{"formula": "CCdTi2 MAX phase", "xc": "r2SCAN", "electron phonon coupling lambda": 0.23, "three lowest branches share of lambda [%]": 18, "superconducting temperature [K]": 0.00, "superconducting temperature anisotropic [K]": 0.00, "Sommerfeld coefficient with phonon enhancement [mJ/(K² mol of formula units)]": 5.0, "states of both spins at Fermi level [per eV per atom]": 0.43}
{"formula": "cubic BaF2", "sg": "Fm-3m", "case": "Mn on Ba's site", "xc": "r2SCAN with HSE06 band edges", "unpaired electrons (charge +3)": 2, "unpaired electrons (charge +2)": 3, "unpaired electrons (charge +1)": 4, "unpaired electrons (charge 0)": 5, "unpaired electrons (charge -1)": 4, "unpaired electrons (charge -2)": 5}
{"formula": "Cu9Zn2Ge", "sg": "P4/mmm", "xc": "MS0", "energy of formation [eV per atom]": -0.07}
{"formula": "Mg4Sn3GeAs8", "sg": "P1", "case": "+1% uniaxial strain along [001]", "xc": "r2SCAN", "mean electron mass [electron masses]": 0.10}
{"formula": "As3Cr3La", "sg": "#11", "xc": "r2SCAN+rVV10", "energy of formation [eV per atom]": -0.68}
{"formula": "B2FeNi", "sg": "#38", "xc": "r2SCAN", "states at the Fermi level [per eV per atom]": 0.28}
{"formula": "Cr5Si3", "sg": "I4/mcm", "case": "dilute Ir solute", "xc": "r2SCAN", "remark": "it replaces Cr; with a chemical potential of -0.1 eV for the replaced atom", "heat of solution from its element [eV]": -0.65}
{"formula": "AsS6Y3", "sg": "#36", "xc": "r2SCAN shifted to the HSE06 gap", "calculated onset above band gap [eV]": 0.14, "onset of direct absorption at 10 per μm [eV]": 2.75, "direct absorption at 589 nm [per μm]": 0.00, "efficiency of an ideal solar cell 0.5 μm thick by direct absorption [%]": 10.0}
{"formula": "AlRu2Sc3", "sg": "#123", "xc": "HSE06", "calculated band gap [eV]": 0.00}
{"formula": "IrLaMnSi2", "sg": "#119", "xc": "r2SCAN", "mean Bader charge (La) [e]": 1.51, "mean Bader charge (Mn) [e]": 0.54, "mean Bader charge (Ir) [e]": -1.61, "mean Bader charge (Si) [e]": -0.22}
{"formula": "La2Fe3CoGe4", "sg": "C222", "case": "(010) surface", "xc": "r2SCAN", "surface energy [J/m²]": 1.24}
{"formula": "2D heterostructure ZrS2/ZrSe2", "xc": "r2SCAN+rVV10 with HSE06 band edges", "electron barrier from the lower sheet into the upper [eV]": -0.0848}
{"formula": "tetragonal FeNi(100)/tetragonal NbAs(001) interface, coincidence cell 2", "xc": "r2SCAN+rVV10", "shortest distance across [Å]": 2.39, "contact potential [eV]": 0.393}
{"formula": "La2Be2GeO7", "sg": "P-421m", "xc": "r2SCAN", "mean Bader charge (La) [e]": 2.20, "mean Bader charge (Be) [e]": 1.76, "mean Bader charge (Ge) [e]": 2.47, "mean Bader charge (O) [e]": -1.48}
{"formula": "Ga3InPSb3", "sg": "#156", "xc": "r2SCAN", "energy of formation [eV per atom]": -0.20}
{"formula": "CdTe2", "sg": "#205", "case": "temperature: 300", "xc": "derived from AMSET without the carriers' screening of phonons (r2SCAN's bands fitted to HSE06's, with spin-orbit coupling), and from the phonons' Boltzmann equation (r2SCAN+rVV10)", "peak figure of merit with electrons at 600 K for the lattice scaled from 300 K": 1.36}
{"formula": "CuNb4Se6Te2", "sg": "#12", "xc": "r2SCAN+rVV10", "states at the Fermi level per eV per atom of its element (Cu 3d)": 0.35, "states at the Fermi level per eV per atom of its element (Nb 4d)": 0.92, "states at the Fermi level per eV per atom of its element (Te 5s)": 0.010, "states at the Fermi level per eV per atom of its element (Te 5p)": 0.24, "states at the Fermi level per eV per atom of its element (Se 4p)": 0.18}
{"formula": "CuNi", "sg": "#194", "xc": "r2SCAN", "states at the Fermi level [per eV per atom]": 0.58}
{"formula": "Mg2Pd3Ga2", "sg": "C2/m", "xc": "r2SCAN", "permittivity at 633 nm (ε1)": -9.3, "permittivity at 633 nm (ε2)": 14}
{"formula": "BaGa5PdPt", "sg": "#44", "xc": "r2SCAN", "states at the Fermi level per eV per atom of its element (Ba 5d)": 0.25, "states at the Fermi level per eV per atom of its element (Pd 4d)": 0.15, "states at the Fermi level per eV per atom of its element (Pt 5d)": 0.20, "states at the Fermi level per eV per atom of its element (Ga 4s)": 0.048, "states at the Fermi level per eV per atom of its element (Ga 4p)": 0.25}
{"formula": "SbTe4Th5", "sg": "#123", "xc": "r2SCAN+rVV10", "net moment [μB per atom]": 0.00}
{"formula": "Ba4Se3S", "sg": "R-3m", "case": "electrons", "xc": "r2SCAN+SOC", "Seebeck coefficient at 600 K (doping 1e+18 per cm³) [μV/K]": -588, "Seebeck coefficient at 600 K (doping 1e+19 per cm³) [μV/K]": -391, "Seebeck coefficient at 600 K (doping 1e+20 per cm³) [μV/K]": -201, "Seebeck coefficient at 600 K (doping 1e+21 per cm³) [μV/K]": -53}
{"formula": "antifluorite dimagnesium stannide", "sg": "#225", "case": "electrons as charge carriers", "xc": "HSE06+SOC", "highest power factor over relaxation time (300 K) [×10¹⁰ W/(m K² s)]": 16, "highest power factor over relaxation time (600 K) [×10¹⁰ W/(m K² s)]": 57, "highest power factor over relaxation time (900 K) [×10¹⁰ W/(m K² s)]": 110}
{"formula": "trirutile cobalt(II) tantalate", "xc": "r2SCAN+U", "calculated least direct gap [eV]": 3.17, "measured": "optical gap 3.22 eV (taking the gap as direct, at an unstated temperature, by diffuse reflectance, on a powder)"}